DFT (r2SCAN) gives the indium tantalum selenide InTaSe2 (space group P-6m2) an interband part of Im ε(ω) at a photon energy of 3 eV of 13 and an interband part of Im ε(ω) at a photon energy of 5 eV of 13.
DFT (r2SCAN) gives Ni3Cu (space group P4/mmm) a worst-axis ρ0λ of 13.3 ×10⁻¹⁶ Ω m².
DFT (r2SCAN) predicts that the Mg-Ni-Pd-In compound Mg5NiPd2In2 (space group P4/mbm) has an In quadrupolar coupling constant CQ (absolute value) of 96.9 MHz and a highest In NQR frequency of 15.9 MHz.
r2SCAN+rVV10 gives amorphous Ta0.78Ti0.17Si0.05O2.39 (remark: a learned potential made the glass) a ρ of 6.76 g/cm³.
r2SCAN+rVV10 gives the La-Sn-Bi compound LaSn2Bi2 (space group Cmcm) a DOS at EF of 0.56 per eV per atom.
r2SCAN+rVV10 with HSE06 band edges predicts that orthorhombic BaB2Se6(001) grown on cubic Si(100) has a valence-band offset (BaB2Se6 minus Si) of -0.439 eV and a conduction-band offset (BaB2Se6 minus Si) of 1.04 eV.
r2SCAN with HSE06 band edges gives S vacancy in Cd3O2S (space group Cc) (in the growth that favours it most) (remark: further charges may be stable) an E_form (EF at midgap) of -0.74 eV.
hybrid DFT (HSE06) predicts that the calcium scandium tantalum nitride Ca2ScTaN4 (space group P2/m) has a computed direct band gap of 0.83 eV, a computed Eg (with SOC) of 0.83 eV and a computed lowest direct bandgap including spin-orbit interaction of 0.83 eV.
DFT (r2SCAN) gives the gadolinium technetium rhodium silicide GdTcRhSi2 (space group I-4m2) a real part of the dielectric function at 633 nm of 3.4 and an optical dielectric constant (imaginary part, 633 nm) of 22.
DFT (r2SCAN) gives the La-Ag-Al compound La6Ag5Al (space group Cmmm) a La 5d orbital occupancy per atom of 2.2, an EF-referenced center of mass of the occupied La 5d partial DOS of -1.76 eV, a La 4f orbital occupancy per atom of 0.1, an EF-referenced center of mass of the occupied La 4f partial DOS of -1.41 eV, an Ag 4d orbital occupancy per atom of 9.7 and an EF-referenced center of mass of the occupied Ag 4d partial DOS of -5.07 eV.
hybrid DFT (HSE06) gives Au3InGaSb (space group P21/m) a computed Eg (with SOC) of 0.00 eV.
r2SCAN+U predicts that the rubidium thallium plutonium bromide RbTl2PuBr6 (space group P2_1/c) has a magnetization of 0.15 T.
r2SCAN+rVV10 shifted to the HSE06 gap predicts that C6H4Cl2O2S (space group P2_1/c) has a direct absorption onset at α = 1 μm⁻¹ of 4.29 eV, a computed onset–gap separation (E_onset − E_gap) of 0.12 eV, a direct absorption onset at α = 10 μm⁻¹ of 4.39 eV, an α at 589 nm (direct transitions only) of 0.00 per μm and a maximum theoretical PV efficiency for a 0.5-micrometer-thick absorber (direct absorption only) of 0.0 %.
CHGNet 0.3.0 (machine-learned potential) predicts that the (110) surface of Rb2SiF6 (space group Fm-3m) (5.9 Å film) has a specific surface energy of 0.16 J/m^2.
hybrid DFT (HSE06) gives the rubidium potassium neptunium telluride Rb3KNp2Te6 (space group C2/m) a computed direct band gap of 1.04 eV.
DFT (r2SCAN) predicts that Zr2CN (space group P4/mmm) has a G of 184 GPa, a Young's modulus of 443 GPa, a ν of 0.20, a mass density of 6.89 g/cm³, a bulk modulus (K) of 249 GPa and a universal anisotropy index A^U of 0.04.
DFT (r2SCAN) predicts that a C49-TiSi2/Ge(110) Schottky junction has an interfacial energy σ of 1.17 J/m^2.
r2SCAN+rVV10 predicts that EuPSe3 (space group P2_1/c) has a Pugh's ratio B/G of 1.96, a longitudinal sound velocity vL of 3.33 km s⁻¹, a vt of 1.83 km s⁻¹, an average speed of sound of 2.04 km s⁻¹, a TD of 206 K and a minimum lattice thermal conductivity of 0.45 W m-1 K-1.
PET-MAD-S 1.6+D3(BJ) (machine-learned potential) gives pyrochlore Bi2Sn2O7 (space group Fd-3m) (-1% uniaxial strain along [110]) a total energy per atom referenced to zero strain of 0.837 meV per atom and a σ (uniaxial, tension positive) of -2.009 GPa.
r2SCAN+U+rVV10 gives VRb2Cl4F (space group P4/mmm) an average net Bader charge per Rb atom of 0.86 e, an average net Bader charge per V atom of 1.91 e, an average net Bader charge per Cl atom of -0.72 e and an average net Bader charge per F atom of -0.76 e.
r2SCAN+U shifted to the HSE06 gap gives the calcium cobalt iron fluoride CaCoFeF6 (space group P4_2nm) a long-wavelength index of refraction of 1.50, a clamped-ion dielectric permittivity ε(∞) of 2.26, a n at 589 nm of 1.52, an optical anisotropy Δn in the long-wavelength limit of 0.017, a birefringence value (Δn) at λ = 589 nm of 0.017 and an Abbe number of 66.
DFT (r2SCAN) gives Y2Mg2Ru (space group I4/mmm) an yttrium electric field gradient (Vzz) of 1.18 ×10²¹ V/m², an yttrium electric field gradient (EFG) asymmetry parameter of 0.00, a magnesium electric field gradient (Vzz) of 0.03 ×10²¹ V/m², a ruthenium electric field gradient (Vzz) of 5.48 ×10²¹ V/m², a ruthenium electric field gradient (EFG) asymmetry parameter of 0.00 and a Ru quadrupolar coupling constant CQ (absolute value) of 61.0 MHz.
DFT (r2SCAN) gives Ti7TaC8 (space group Fm-3m) a Fermi-level DOS projected onto Ti 3d orbitals (per eV per Ti atom) of 0.20, a Fermi-level DOS projected onto Ta 5d orbitals (per eV per Ta atom) of 0.16 and a Fermi-level DOS projected onto C 2p orbitals (per eV per C atom) of 0.13.
DFT (r2SCAN) predicts that the V-Sn-Bi compound V12Sn3Bi (space group Pmmm) has a bismuth electric field gradient (Vzz) of 3.41 ×10²¹ V/m², a bismuth electric field gradient (EFG) asymmetry parameter of 0.53, a Bi quadrupolar coupling constant CQ (absolute value) of 34.8 MHz and a highest Bi NQR frequency of 5.67 MHz.
DFT (r2SCAN) gives HfZr2Pd9 (space group P4/mmm) a bulk modulus of 190 GPa.
DFT (r2SCAN) predicts that Mg4RbP2As (space group P4/mmm) (+1.2% strain applied along the [100] axis) has a mean atomic volume of 25.3 Å3/atom.
LDA (VWN) gives a thin (110)-oriented layer of copper antimonide Cu8Sb (around 11 Å in thickness) a density of states within about 0.2 eV of the Fermi energy of 0.309 states/eV per atom.
DFT (r2SCAN) gives the barium niobium oxide Ba2Nb5O9 (space group P4/mmm) a Ba 5p orbital occupancy per atom of 5.9, an EF-referenced center of mass of the occupied Ba 5p partial DOS of -13.82 eV, a Nb 4d orbital occupancy per atom of 3.3, an EF-referenced center of mass of the occupied Nb 4d partial DOS of -3.98 eV, an O 2p orbital occupancy per atom of 4.9 and an EF-referenced center of mass of the occupied O 2p partial DOS of -5.82 eV.
r2SCAN+U gives Mn2CrSbO6 (space group R3) an E_form of -2.03 eV atom⁻¹.
TASK predicts that AlB2N3 (space group P6_3mc) (pressurized to 12 GPa) has a computed Eg^dir of 6.522 eV.
r2SCAN with HSE06 band edges predicts that a Ge atom occupying a Zr lattice site (Ge(Zr)) in zirconia (space group Pca2_1) has a zero-phonon line for hole capture in charge state -2 of 3.55 eV, an E_rel (h⁺ capture at q = -2) of 1.21 eV, an average vibrational quantum for hole capture by a center of charge -2 of 59 meV, a lower-bound Huang-Rhys factor for capture of a hole by the defect with charge -2 of 20.5, a classical hole capture barrier (q = -2) of 1.13 eV and a free-to-bound emission peak (radiative hole capture, initial q = -2) of 2.34 eV.
hybrid DFT (HSE06) gives A15 SnV3 a mean atomic volume of 14.8 Å3/atom. As measured, it has a volume of 15.39 Å³/atom (diffraction).